Simulation summary

compound; space group; system; theory; V/N [A^3/atom]; measured
orthorhombic NbCo2Ir intermetallic; Cmcm; -; r²SCAN; 13.2; -
HfTa3O6; R-3; -; r²SCAN; 13.9; -
trigonal potassium silver nickel chloride KAgNiCl6; P312; -; r²SCAN+U+rVV10; 26.2; -
In4Sb3P; Cm; -1% uniaxial strain along [001]; GGA-PBEsol; 32.0; -
orthorhombic Sc3Mg4Au4 intermetallic; Immm; -; r²SCAN; 20.3; -
InAsO4; Cmcm; -; r²SCAN; 13.1; -
monoclinic dibarium ferrite; C2/c; -; r²SCAN+U; 16.2; -
monoclinic ordered PbZr0.6Ti0.4O3; Cm; -; r²SCANh; 13.7; -
orthorhombic titanium phosphide Ti2P; Pnma; -; r²SCAN; 14.7; Ti2P (P-62m): volume 14.75 Å³/atom (diffraction)
tetragonal magnesium copper germanide MgCuGe; I4/mmm; -; r²SCAN; 16.4; -
calcium oxide; -; -; HSE06; 13.8; volume 13.92 Å³/atom (300 K, diffraction)
tetragonal NiRhIrPt intermetallic; P4mm; -; r²SCAN; 13.5; -